Zr₆RuCu₅ (space group Cmmm, orthorhombic) / r²SCAN / field gradient Vzz (Ru): -0.55 ×10²¹ V/m² / field gradient's asymmetry (Ru): 0.23 / quadrupole coupling size (Ru): 6.07 MHz / highest NQR line (Ru): 1.80 MHz
SrY₂O₄ (strontium yttrium oxide) (space group Pnma, orthorhombic), (001) surface / r²SCAN / surface energy: 1.01 J/m²
ZrIn₃ (space group I4/mmm, tetragonal), -1.2% (001) biaxial strain / HSEsol / lowest optical phonon at the zone centre (negative if imaginary): 82.44 cm⁻¹
InAl₂P₃ (space group Imm2, orthorhombic) / derived from HSE06 and from an estimate of the branch point (r2SCAN+rVV10) / shifted height of the branch point above the conduction-band bottom: -1.261 eV
Cu₂CdGeSe₂S₂ (space group Fmm2, orthorhombic), at a temperature of 300 K / r²SCAN / lattice thermal conductivity (a): 4.1 W/(m K) / lattice thermal conductivity (b): 4.2 W/(m K) / lattice thermal conductivity (c): 3.3 W/(m K)
Ga₂AlBAs₄ (space group R3m, rhombohedral) / HSE / theoretical band gap: 0.80 eV
Li₃CeP₂ (space group P-3m1, trigonal) / r²SCAN / volume: 17.4 Å³ per atom
rutile TiO2 (space group P42/mnm) / r²SCAN / shear modulus: 120 GPa / Young's modulus: 307 GPa [measured: shear modulus = 111.6 GPa (Hill average of measured elastic constants), Young's modulus = 290 GPa (rutile)]
Cu₄Zn₂Ge₂S₄TeSe₃ (space group P1, triclinic) / PET-OMAD-S (machine-learned potential) / bulk modulus: 71 GPa
Sn4As3 (space group R-3m) / r2SCAN+rVV10 / states at Fermi level with spin-orbit coupling: 0.26 per eV per atom
CuZn₂AlTe₄ (space group I-42m, tetragonal) / r²SCAN / mean electronic relative permittivity: 8.228 / long-wavelength refractive index (mean over directions): 2.868
body-centered cubic Na (111)/rhombohedral Bi₂Te₃ (0001) junction / r2SCAN+rVV10 / shortest distance across: 2.91 Å
ordered VW₀.₂Mo₀.₈ (space group P4/mmm, tetragonal) / r²SCAN / colour CIELAB (L*): 81 / colour CIELAB (a*): -2 / colour CIELAB (b*): 2 / colour CIELAB (C*): 3
MgPaPuO₆ (space group P-31c, trigonal) / HSE / theoretical least direct gap: 2.77 eV
La₂ZnTiO₆ (lanthanum zinc titanate) (space group P2₁/c, monoclinic) / r²SCAN / mean Bader charge (La): 2.16 e / mean Bader charge (Zn): 1.36 e / mean Bader charge (Ti): 2.31 e / mean Bader charge (O): -1.33 e
Rb₄BeBr₆ (space group Cm, monoclinic) / r2SCAN+rVV10 / mean electron mass: 0.39 electron masses
Nb₃Sb(PO₄)₆ (space group R3, rhombohedral) / r²SCAN / electron Frohlich coupling: 6.86 / mean longitudinal polar phonon: 80 meV
Sc₃HfPt₁₂ (space group P4/mmm, tetragonal) / LDA / density of states within about 0.4 eV of the Fermi level: 0.540 states/eV per atom
TiMoGa₆ (space group P4/mmm, tetragonal) / r²SCAN / wavelength (dip in reflectance): 650 nm / reflectance (dip in reflectance): 52 %
Ca(PF₆)₂ (calcium hexafluorophosphate) (space group P-4m2, tetragonal) / r2SCAN+rVV10 / hole mass (in the ab plane): 8.4 m_e / hole mass (along c): 3.8 m_e
NbS₂H (space group R3m, rhombohedral) / HSE06+D3(BJ) / volume: 14.0 Å³ per atom
HfAuZn (space group P63/mmc) / r²SCAN / field gradient's asymmetry (Hf): 0.00 / field gradient Vzz (Zn): 7.73 ×10²¹ V/m² / field gradient's asymmetry (Zn): 0.00
CsRb2PtO4 (space group Immm) / r²SCAN / net moment: 0.00 μB per atom
ErPt₅Ga₂(116) slab (space group I4/mmm, tetragonal) / r²SCAN / work function: 4.74 eV
SmPtAl (space group Pnma, orthorhombic) / r²SCAN / plasma energy: 3.3 eV / root mean square Fermi speed: 0.38 ×10⁶ m/s / states of both spins at Fermi level: 0.60 per eV per atom / electron phonon coupling lambda: 0.55 / transport electron phonon coupling: 0.54 / phonon energy below which half of the transport coupling lies: 11 meV
Sr₅Mg₃ (space group P4/mmm, tetragonal) / r²SCAN / colour CIELAB (L*): 77 / colour CIELAB (a*): 12 / colour CIELAB (b*): -2 / colour CIELAB (C*): 12
Ti₃Al (trititanium aluminide) (space group Pmmn, orthorhombic), scandium dissolved at low concentration / r²SCAN (remark: it replaces Ti; with a chemical potential of -0.11 eV for the replaced atom) / heat of solution from its element: 0.22 eV
La₂Ag₂Si₃ (space group Cmcm, orthorhombic) / r²SCAN / states at the Fermi level per eV per atom of its element (La 5d): 0.33 / states at the Fermi level per eV per atom of its element (La 4f): 0.071 / states at the Fermi level per eV per atom of its element (Ag 4d): 0.038 / states at the Fermi level per eV per atom of its element (Si 3p): 0.16
Sc₆MgHf (space group P4/mmm, tetragonal) / r²SCAN / field gradient Vzz (Mg): 0.54 ×10²¹ V/m² / field gradient's asymmetry (Mg): 0.00 / quadrupole coupling size (Mg): 2.61 MHz / highest NQR line (Mg): 0.783 MHz / field gradient Vzz (Hf): 3.62 ×10²¹ V/m² / field gradient's asymmetry (Hf): 0.00
ordered FeAl₁.₅Ga₀.₅ (space group C2, monoclinic), -1% (001) biaxial strain / CHGNet 0.3.0 (machine-learned potential) / lowest optical phonon at the zone centre (negative if imaginary): 54.66 cm⁻¹
Th₃ZrC₄ (space group R-3m, rhombohedral) / HSE / theoretical band gap: 0.00 eV
AlSc₂Ga₂N₅ (space group R-3m, rhombohedral) / LDA (remark: doubtful: it includes the strain energy of another functional's geometry) / energy of formation: -1.30 eV per atom